Calculated properties

crystal; space group; system; measured; functional; remark; top optical phonon [cm⁻¹]
anatase (TiO₂); -; +4.5% biaxial strain parallel to (110); unstrained TiO2 (anatase, I41/amd): highest zone-centre phonon 639 cm⁻¹ (powder, Raman); DFT (PBEsol); without LO-TO splitting; 623
LiGaBr₄; Cmcm; -; -; r2SCAN meta-GGA; without LO-TO splitting; 295
PtGe; P63/mmc; on the lattice of PtSn; -; DFT-LDA; without LO-TO splitting; 169
B2 TiRu; Pm-3m; at 9 GPa; -; PET-OMAD-S (machine-learned potential); without LO-TO splitting; 239
beta-PbO; -; -; -; r2SCAN+rVV10; without LO-TO splitting; 443
Sr2NI; R-3m; -; -; DFT (PBEsol); without LO-TO splitting; 351
Ca(N₃)₂; C2/m; -; -; r2SCAN meta-GGA; without LO-TO splitting; 2199
CuTlSe2; I-42d; -; -; PET-OMAD-S (machine-learned potential); without LO-TO splitting; 201
alpha-quartz SiO₂; -; +3% biaxial strain parallel to (0001); unstrained SiO2 (P3221): highest zone-centre phonon 1157 cm⁻¹ (1.5 K, infrared reflectivity fit); DFT (PBEsol); without LO-TO splitting; 1151
KTaO₃; Pm-3m; +1% biaxial strain parallel to (001); unstrained KTaO3 (Pm-3m): highest zone-centre phonon 546 cm⁻¹ (single crystal, 300 K, hyper-Raman scattering); DFT (PBEsol); without LO-TO splitting; 534
LiNi2Si; Fm-3m; -; -; DFT (PBEsol); without LO-TO splitting; 519
rhombohedral Sb; -; +1% biaxial strain parallel to (0001); unstrained Sb (R-3m): highest zone-centre phonon 150.8 cm⁻¹ (single crystal, 290 K, femtosecond pump-probe reflectivity); DFT (PBEsol); without LO-TO splitting; 135
α-Sn; Fd-3m; +1.5% biaxial strain parallel to (001); Sn (diamond cubic (alpha-Sn), Fd-3m): highest zone-centre phonon 198 cm⁻¹ (film, 300 K, Raman spectroscopy); GFN1-xTB (tight binding); without LO-TO splitting; 212
Be₃ZnPo₄; R3m; -; -; r2SCAN meta-GGA; without LO-TO splitting; 458
half-Heusler ScNiSb; -; -; -; DFT (PBEsol); without LO-TO splitting; 248
Zr₂TiNbN₄; C2/m; -; -; PET-MAD-S 1.6 (machine-learned potential); without LO-TO splitting; 515
Ac₂O₂(CN₂); P-3m1; -; -; r2SCAN+rVV10; without LO-TO splitting; 2087
In₂PN; R3m; -; -; PET-OMAD-S (machine-learned potential); without LO-TO splitting; 488
half-Heusler YPtBi; -; -; -; DFT (PBEsol); without LO-TO splitting; 164
1T'''-MoS₂; P31m; -; MoS2 (P63/mmc): highest zone-centre phonon 470 cm⁻¹ (300 K, infrared reflectivity); r2SCAN+rVV10; without LO-TO splitting; 469
HgBC₄N₄; R-3; -; -; r2SCAN meta-GGA; without LO-TO splitting; 2342
Bi2O2Se; I4/mmm; +1.5% biaxial strain in the (001) plane; -; DFT (PBEsol); without LO-TO splitting; 415
matlockite-type PbBrF; -; -; -; r2SCAN+rVV10; without LO-TO splitting; 275
ScAg₄; I4/m; -; -; DFT (PBEsol); without LO-TO splitting; 220
hexagonal TaB₂; -; [1-100]–[0001] shear strain: +3.6%; -; r2SCAN meta-GGA; without LO-TO splitting; 808
NaAgAs₂S₄; P1; -; -; r2SCAN meta-GGA; without LO-TO splitting; 376
BeZnSe2; P3m1; -; -; DFT (PBE); without LO-TO splitting; 492
alpha-MoB₂; -; -; -; DFT (PBE); without LO-TO splitting; 826
BaGa₂Si₂O₈; C2/c; -; -; r2SCAN meta-GGA; without LO-TO splitting; 1081
rock-salt YS; Fm-3m; +2% uniaxial strain along [110]; -; PET-OMat-S (machine-learned potential); without LO-TO splitting; 282
ordered Ga₀.₅Al₀.₅P; P3m1; 4 GPa; -; DFT (PBEsol); without LO-TO splitting; 460
Rb₂KAs; Fm-3m; -; -; r2SCAN+rVV10; without LO-TO splitting; 104